First-principles data

We ran r2SCAN on monoclinic Na5ReO6 (C2/m) and found that its volume is 11.8 Å³ per atom. In the lab, Na5ReO6 (C2/m) shows a volume of 10.83 Å³/atom (diffraction).
When a Fm-3m CrN (100)/Pnma YCuS2 (100) stack is calculated with r2SCAN+rVV10, the work of separation is 0.85 J/m², the shortest distance across is 2.34 Å and the interface dipole is -1.03 eV.
We ran r2SCAN+rVV10 on Ca3LaTe4 (Cmmm) and found that its interband ε2 (0.5 eV) is 0.08, its interband ε2 (0.75 eV) is 0.58, its interband ε2 (1 eV) is 1.1, its interband ε2 (1.25 eV) is 1.0, its interband ε2 (1.5 eV) is 1.1 and its interband ε2 (2 eV) is 0.44.
When a K_i center in o-hafnium dioxide (Pca21) is calculated with r2SCAN with HSE06 band edges (remark: further charges may be stable), the emission width at 300 K (hole capture at charge 0) is 0.69 eV.
When the orthorhombic Ag7Al3(110) surface (Pmm2) (9.4 Å film) is calculated with EAM (force field), the surface energy is 0.94 J/m².
When Ba3AuIn2 (C2/c) is calculated with r2SCAN, the states at the Fermi level per eV per atom of its element (Ba 5d) is 0.58, the states at the Fermi level per eV per atom of its element (Au 5d) is 0.049, the states at the Fermi level per eV per atom of its element (In 5s) is 0.017 and the states at the Fermi level per eV per atom of its element (In 5p) is 0.83.
When rhombohedral CaPd(BO3)2 (R-3) is calculated with r2SCAN, the electronic permittivity is 5.11, the ionic permittivity is 4.59, the refractive index is 2.26, the birefringence is 0.565, the reflectance below the gap is 0.149 and the electronic polarisability is 14.6 Å³ per formula unit.
When tetragonal Tl2HgSiSe4 (I-42m) (+1.5% biaxial strain in the (100) plane) is calculated with TPSS, the theoretical smallest direct gap is 1.068 eV.
When I41/amd HfSiO4 (100)/I41/amd ZrSiO4 (100) is calculated with r2SCAN+rVV10 with HSE06 band edges, the valence offset (film less substrate) is -0.0943 eV and the conduction offset (film less substrate) is 0.706 eV.
When Mg3Ru2IrSn3 (P-62m) is calculated with r2SCAN, the electrons per atom (filled shells, Ru 4d) is 7.8, the band centre from the Fermi level (filled shells, Ru 4d) is -1.82 eV, the electrons per atom (filled shells, Ir 5d) is 8.6, the band centre from the Fermi level (filled shells, Ir 5d) is -2.47 eV, the electrons per atom (filled shells, Sn 5s) is 1.5 and the band centre from the Fermi level (filled shells, Sn 5s) is -7.91 eV.
When rhombohedral CaSiBr6 (R-3) is calculated with PBEsol (remark: doubtful), the electron effective mass is 2.05 electron masses.
When monoclinic BaCuCrTe3 (P21/m) is calculated with r2SCAN+rVV10, the vibrational free energy (50 K) is 21 meV/atom, the vibrational free energy (100 K) is 14 meV/atom, the vibrational free energy (200 K) is -13 meV/atom, the vibrational free energy (298 K) is -51 meV/atom, the vibrational free energy (600 K) is -213 meV/atom and the vibrational free energy (1000 K) is -488 meV/atom.
When tetragonal ScZrN2 (P4/mmm) is calculated with r2SCAN, the phonon-limited resistivity at 300 K along the best direction in r2SCAN, with any correction for spin-orbit coupling is 10.12 μΩ cm.
We ran r2SCAN on tetragonal CrNi2Pt (I-4m2) and found that its sizes of spin moments (with spin-orbit coupling, Cr) is 2.64 μB and its net spin moment (with spin-orbit coupling) is 0.14 μB per formula unit.
We ran LDA on Nb2Rh2AsP (P21/m) and found that its density of states within about 0.4 eV of the Fermi level is 0.614 states/eV per atom.
We ran HSE06 on gahnite (zinc aluminate) (remark: the highest polar mode's) and found that its TO phonon at Γ is 658 cm⁻¹.
We ran r2SCAN+rVV10 on KNdSiS4 (P21) and found that its electrons per atom (filled shells, K 3p) is 6.0, its band centre from the valence band top (filled shells, K 3p) is -12.67 eV, its electrons per atom (filled shells, Nd 5d) is 1.7, its electrons per atom (filled shells, Si 3p) is 2.2, its electrons per atom (filled shells, S 3p) is 4.8 and its band centre from the valence band top (filled shells, S 3p) is -1.78 eV.
We ran r2SCAN on tetragonal Ti2Ni2Cu2GaAl (P-4m2) and found that its reflectance (450 nm) is 43 %, its reflectance (550 nm) is 45 %, its reflectance (633 nm) is 41 % and its reflectance (650 nm) is 42 %.
When the triclinic PtB2S4O16(100) surface (P-1) (terminated by O over SO2) is calculated with r2SCAN+rVV10, the theoretical gap at face is 2.92 eV.
When tetragonal Ta5B2As (I4/mcm) is calculated with r2SCAN, the states at the Fermi level per eV per atom of its element (Ta 5d) is 0.28, the states at the Fermi level per eV per atom of its element (B 2p) is 0.055, the states at the Fermi level per eV per atom of its element (As 4s) is 0.006 and the states at the Fermi level per eV per atom of its element (As 4p) is 0.024.
When monoclinic Y4Al2O9 is calculated with r2SCAN0, the static dielectric constant is 12.6.
We ran HSE06 on the (001) surface of BaAgAsS3 (C2/m) (ending in Ba over AsS2, from the bulk band edges) and found that its surface electron affinity is 2.81 eV.
We ran r2SCAN+U on MgFe2O5 (Cmcm) and found that its mean phonon frequency (Mg) is 323 cm-1, its mean phonon frequency (Fe) is 286 cm-1 and its mean phonon frequency (O) is 417 cm-1.
We ran r2SCAN on tetragonal Mg14ZnAl (P4/mmm) and found that its plasma frequency is 7.00 eV, its rms Fermi velocity is 10.2 ×10⁵ m/s, its resistivity times mean free path is 10.7 ×10⁻¹⁶ Ω m², its lowest plasma frequency is 6.89 eV, its highest plasma frequency is 7.20 eV and its resistivity times mean free path along best axis is 10.2 ×10⁻¹⁶ Ω m².
When orthorhombic Y2NiInSn5 (Amm2) is calculated with r2SCAN, the density is 7.06 g/cm³, the energy above competing phases is 31 meV/atom, the cohesive energy is 3.97 eV/atom and the states at Fermi level is 0.38 per eV per atom.
When a V_N center in non-crystalline silicon-nitrogen-oxygen (36.4 at.% Si, 18.2 at.% N and 45.5 at.% O) (mean over sites) is calculated with HSE06 (remark: this method failed its lab check in oxides; a learned potential made the glass; HSE06 spreads holes too much in silica; only 3 of 6 sites gave a value), the effective correlation energy U (charge +1) is 3.29 eV.
We ran r2SCAN on the (100) surface of CaHf2Rh3 (P4/mmm) (ending in 3 Rh over CaHf2) and found that its work function is 3.96 eV.
When monoclinic sodium iridate (Na2IrO3) (C2/m) is calculated with HSEsol, the spin moment of Ir is 0.47 μB. Experiment gives it an ordered moment of 0.22 μB (single crystal, for Ir, single-crystal neutron diffraction).
We ran PBEsol on antifluorite potassium hexachlororhenate(IV) (Fm-3m) (+3% uniaxial strain along [001]) (remark: not the ground state) and found that its volume is 26.3 Å³ per atom. In experiments on unstrained K2ReCl6 (Fm-3m), the volume is 26.64 Å³/atom (diffraction).
When monoclinic C8H10O8P2U (P21/c) is calculated with r2SCAN+rVV10, the mean phonon frequency (U) is 148 cm-1, the mean phonon frequency (H) is 1640 cm-1, the mean phonon frequency (C) is 848 cm-1, the mean phonon frequency (P) is 603 cm-1 and the mean phonon frequency (O) is 462 cm-1.
When trigonal BiPdTeO6 (P-31c) is calculated with r2SCAN, the formation energy is -0.97 eV per atom.
We ran r2SCAN on trigonal K2H2I3Br (P3m1) and found that its electron effective mass is 0.54 electron masses.